Simulation summary

Q: What does DFT-r2SCAN give for CsNbMoO₆ (#76)?
A: The static dielectric constant κ is 110.5.

Q: What does optB86b-vdW give for Li(NH₃)Br (#4)?
A: The exfoliation energy per unit area is 19.4 meV Å⁻².

Task: estimate the G0W0@r²SCAN result for CdNi₂O₃ (#164) (start: r²SCAN).
Answer: G0W0 quasiparticle band gap (r2SCAN starting point) 1.98 eV, minimum direct quasiparticle gap within a single spin channel (G_0W_0, r²SCAN starting point) 2.04 eV, spin splitting of the conduction band edge (r2SCAN+G0W0) 0.00 eV and exchange splitting of the valence band maximum from G₀W₀ on top of r²SCAN 0.00 eV

Q: What does DFT-r2SCAN give for rock-salt CaTe (Fm-3m) (+2% biaxial strain in the (001) plane, other dimensions held)?
A: The computed bandgap energy is 2.07 eV.
In the lab, unstrained CaTe (Fm-3m) shows an optical gap of 4.1 eV.

Task: estimate the DFT-r2SCAN result for YCuAl (Cmcm).
Answer: volume 18.4 Å³ per atom

Q: What does DFT-PBEsol give for InBiSb2 (P-4m2)?
A: The lowest q = 0 optical phonon frequency ν_opt (minus sign if imaginary) is 21.08 1/cm.

Q: What does DFT-HSE06 give for Li₂SrGe (#59)?
A: The heat of formation is -0.46 eV/atom.

Q: What does DFT-HSE06 give for La2Sn2O7 (Fd-3m)?
A: The computed E_g^dir is 4.40 eV.
Experiment gives it a band gap of 4.3 eV (pyrochlore).

Task: estimate the DFT-PBE result for the (0001) surface of Cs2Li2Pt3Ga4 (P-3m1).
Answer: vacuum work function 2.05 eV

Q: What does DFT-r2SCAN give for CuNiO₂ (#11)?
A: The volumetric mass density is 6.74 g cm⁻³, the energy relative to competing phases is 50 meV/atom and the E_coh is 4.48 eV/atom.

Task: estimate the DD-r²SCANH with spin-orbit coupling result for Ba3(BO3)2 (R-3c).
Answer: difference between the lowest direct and fundamental band gaps (E_dir − E_g) in DD-r2SCANH 0.11 eV

Task: estimate the r²SCAN+rVV10 result for GeAs₄S₄ (#88) (remark: without LO-TO splitting).
Answer: ω_max(Γ) 389 1/cm

Q: What does DFT-PBEsol give for wurtzite GaN (P63mc) (at 8 GPa)?
A: The volume is 10.9 Å³ per atom.
When GaN (P63mc) at ambient pressure is measured, the volume is 11.52 Å³/atom (diffraction).

Q: What does revPBE give for GaVCGe (#160) (remark: doubtful: it includes the strain energy of another functional's geometry)?
A: The heat of formation is 0.34 eV/atom.

Task: estimate the DFT-r2SCAN result for Ca₂RhH₇ (#166).
Answer: energy relative to competing phases 38 meV/atom

Q: What does DFT-PBEsol give for Zr₂B₂S (#187)?
A: The bulk resistivity at room temperature is 14.1 μΩ-cm.

Q: What does DFT-r2SCAN give for TaMn₄Ni (#123)?
A: The volumetric mass density is 8.92 g cm⁻³, the E_coh is 4.36 eV/atom and the total DOS at the Fermi energy is 0.541 per eV per atom.

Task: estimate the DFT-PBE result for ZrWZn (#74).
Answer: heat of formation -0.06 eV/atom

Q: What does DFT-PBE give for scheelite-type sodium periodate?
A: The volumetric mass density is 3.91 g cm⁻³, the energy relative to competing phases is 127 meV/atom and the E_coh is 3.08 eV/atom.
Experimentally, NaIO4 (I41/a) has a density of 4174 kg/m³ (tetragonal, 298 K).

Q: What does DFT-PBE give for Cu₂MgO₂ (#164)?
A: The saturation magnetization is 0.03 T, the unsigned degree of spin polarisation at E_F is 49 % and the energy gain of the FM state over the most stable alternative spin configuration is 0.0 meV per magnetic atom.

Task: estimate the DFT-r2SCAN result for Al substituting for Fe in TiFeH2 (Cmmm) (25% Al) (remark: doubtful).
Answer: electronic DOS in a window of about ±0.4 eV centered on the Fermi energy 0.399 states/eV per atom, spin polarisation near the Fermi level -2.64 %, total magnetization of the cell 1.923 μ_B and largest single-site spin moment (m_max) 2.136 μ_B

Task: estimate the r²SCAN+rVV10 result for FeTaO₄ (iron(III) tantalate) (#109).
Answer: maximum local magnetic moment 3.87 μ_B, saturation magnetization 0.00 T and energy gain of the FM state over the most stable alternative spin configuration -140 meV per magnetic atom
In experiments on FeTaO4 (P42/mnm), the ordered moment is 2.96 μB (for Fe, 77 K).

Task: estimate the DFT-r2SCAN result for SrLuO₂F (#164).
Answer: net spin moment 0.00 μB per atom

Task: estimate the r²SCAN+rVV10 result for CaTa₂O₅Cl₂ (#139).
Answer: compression modulus 57 GPa

Task: estimate the derived from a calculation of effective masses (r²SCAN on HSE06+D3's structure, without spin-orbit coupling) result for beta-tin monosulfide.
Answer: average in-plane hole effective mass (r2SCAN) 0.07 m_e

Task: estimate the DFT-r2SCAN result for Cu₂Ga₄Te₇ (#5).
Answer: volumetric mass density 5.71 g cm⁻³, energy relative to competing phases -3 meV/atom and E_coh 3.07 eV/atom
Measurements on Cu2Ga4Te7 (sphalerite, F-43m) find a density of 5.84 g/cm³ (experimental, not X-ray).

Q: What does DFT-PBEsol give for NaNCO (#160) ((0001) in-plane biaxial strain of +1.5%)?
A: The volume is 14.5 Å³ per atom.
As measured, unstrained NaNCO (R3m) has a volume of 13.93 Å³/atom (diffraction).

Q: What does HSEsol give for ordered Ge₀.₅Si₀.₅C (#122)?
A: The computed bandgap energy is 2.28 eV.

Task: estimate the HSE06 with charged-cell correction result for aluminum-doped 4H-SiC with a doping concentration of 10^20.45 cm⁻³, grown at 2200 °C, an anion share of 1 and a hydrogen pressure of 10^−1 bar (remark: hydrogen from H2 or its compound with the anion, whichever gives it the lower chemical potential).
Answer: acceptor depth 0.213 eV

Q: What does DFT-r2SCAN give for In2NSb (R3m) (on the lattice of In2NAs) (remark: doubtful)?
A: The average v_F is 4.702 10⁵ m/s.

Q: What does DFT-r2SCAN give for LiZnN (lithium zinc nitride) (#216)?
A: The high-frequency dielectric constant ε_∞ (r2SCAN) is 6.38.

Q: What does rev-vdW-DF2 give for a freestanding sheet of WO₂Cl₂ (tungsten dichloride dioxide) (#26) (1L nanosheet)?
A: The cleavage energy is 0.08 J/m².